Calculated properties

Crystal; Symmetry; Functional; Bulk modulus [GPa]; measured
Sr4PtAu; P4/mmm, no. 123; r2SCAN; 31; -
bismoclite (BiOCl); -; r²SCAN+rVV10; 61; BiOCl (P4/nmm): bulk modulus 54 GPa (nanostructure, high-pressure X-ray diffraction)
Zr3ZnIn2; P4/mmm, no. 123; PBEsol; 107; -
TiS3; P2_1/m, no. 11; r²SCAN+rVV10; 44; -
SrPtSn2; Cmcm, no. 63; r2SCAN; 69; -
CuBe35Se36; Cm, no. 8; r2SCAN; 61; -
MgLaLuSiO6; R3; MACE-MPA-0 (machine-learned potential); 141; -
SiSe2; P2_1/c, no. 14; r²SCAN+D4; 16; -
NaFe2Mo3O12; P-1, no. 2; r²SCAN+U; 45; -
Ge3Te2Se; P-3m1, no. 164; r²SCAN+rVV10; 59; -
Pt2HfGa; P63/mmc; r2SCAN; 201; -
Y6Si2Te3Se; C2/m; r²SCAN+rVV10; 70; -